rhombohedral Li₃Pd₂Bi₂ (R3m) by DFT (r2SCAN) => theoretical band gap 0.00 eV
tetragonal Ag₂HgI₄ (silver tetraiodomercurate(II)) (P4̄2m) by r2SCAN+rVV10 => theoretical least direct gap 1.36 eV; vs experiment: Ag2HgI4 (I-4): band gap 2.45 eV (nanostructure, diffuse reflectance)
tetragonal Rb₂ZnGeSe₄ (I4̄) by DFT (r2SCAN) => net moment 0.00 μB/atom
hexagonal LiIr₃ (P6₃/mmc) by DFT (r2SCAN) => net moment 0.00 μB/atom
CaEuO2 (R-3m) by r2SCAN+rVV10 => volume 14.8 Å³/atom
tetragonal Mn₂FeCo (P4/mmm) by DFT (r2SCAN) => volume 12.5 Å³/atom
InGa3Sb4 (P-4m2) by DFT-PBEsol => energy of formation -0.09 eV/atom
Zn3AsICl2 (Pm) by r2SCAN+rVV10 => volume 26.6 Å³/atom
monoclinic TiNbS₂ (P2₁/m) by DFT (r2SCAN) => net moment 0.00 μB/atom
orthorhombic CsAlO₂ (cesium aluminate) (Immm) by DFT (r2SCAN) => net moment 0.00 μB/atom
orthorhombic KCaSb (Pnma) by DFT-PBE => energy of formation -0.81 eV/atom
monoclinic Sn(NH₂)F (P2₁/m) by HSE06+D3 => energy of formation -0.89 eV/atom
cubic MgRuIrSi (F4̄3m) by DFT (r2SCAN) => shear modulus 112 GPa, Young's modulus 289 GPa
tetragonal TlBi₂O₄Br (P4/mmm) by DFT (r2SCAN) => electronic permittivity by r2SCAN 5.91
hexagonal TlLuF₆ (P6̄) by DFT (r2SCAN) => volume 12.8 Å³/atom
Ta3VC2 (P3m1) by DFT (r2SCAN) => density of states within about 0.2 eV of the Fermi level 0.300 states/eV per atom
TlSe-type In₀.₅Ga₀.₅Te (I4/mcm) by hybrid DFT (HSE06) => net moment 0.00 μB/atom
ZrMoSi2 (R-3m), on the lattice of ZrTaSi2 by DFT (r2SCAN) => bulk modulus 121 GPa
hexagonal Ga(IO₃)₃ (gallium iodate) (P6₃) by r2SCAN+rVV10 => energy of formation -0.65 eV/atom
Ba in 30 nm of Ga18In18N36 by VASP (HSE06 on PBE+U geometries) => level above the valence edge 1.116 eV, barrier to electron capture 0.000740 eV, log10 of the SRH lifetime -9.87 s, log10 of the internal quantum efficiency at 10 A/cm² -2.44 %
inverse spinel nickel cobaltite (Imma) by a Pourbaix diagram (r2SCAN+U, with tabulated energies of ions and oxides) => volume of the solids with oxygen that it turns into where it is least stable at pH 14 from 0.6 to 1.5 V, over its own 0.0
cubic Fe₃NiP (Pm3̄m) by PET-OMat-S (machine-learned potential) => elastic constant C11 260.5 GPa, elastic constant C12 9.27 GPa, elastic constant C44 -14.10 GPa
WC-type zirconium monotelluride, ε = +2.4% along [0001], all other strain components zero by DFT-PBE (remark: doubtful) => density of states within about 0.2 eV of the Fermi level 0.156 states/eV per atom
rhombohedral YBiTe₃ (R3m) by DFT (r2SCAN) => highest vibration at Γ, without the longitudinal shift 180 cm⁻¹, frequency of the strongest Raman line 107 cm⁻¹, scattering efficiency of the strongest Raman line above 50 cm⁻¹ 28667.6 10⁻⁹ per cm and steradian, scattering efficiency of all the Raman lines above 50 cm⁻¹, longitudinal ones aside 93944.5 10⁻⁹ per cm and steradian, share of the strongest Raman line in the area of all above 50 cm⁻¹, longitudinal ones aside 31 %
hexagonal close-packed titanium, (0001) plane strained biaxially by -1.2% by spline MEAM (force field) => lowest optical phonon at the zone centre (negative if imaginary) 132.8 cm⁻¹
hexagonal Cs₆AuSbTe (P6̄) by hybrid DFT (HSE06) => theoretical band gap 0.45 eV
rhombohedral Ac₂PI (R3̄m) by anisotropic Eliashberg theory in PBEsol => superconducting temperature by anisotropic Eliashberg theory 0.0 K
Ca2Ir3Al (P63/mmc) by DFT (r2SCAN) => energy of formation -0.65 eV/atom
rhombohedral Mn₂CrRuO₆ (R3) by r2SCAN+U => net moment 0.40 μB/atom
MgRuGe (P4/nmm) by DFT-PBE => volume 17.6 Å³/atom
tetragonal thallium indium ditelluride (I4/mcm), temperature: 300, carriers: electrons, doping: 19 by AMSET in r2SCAN with spin-orbit coupling => Seebeck coefficient with 10¹⁹ electrons per cm³ at 300 K by AMSET -220 μV/K
L12 Pd₃Sn (Pm3̄m) by DFT-PBEsol => energy of formation -0.54 eV/atom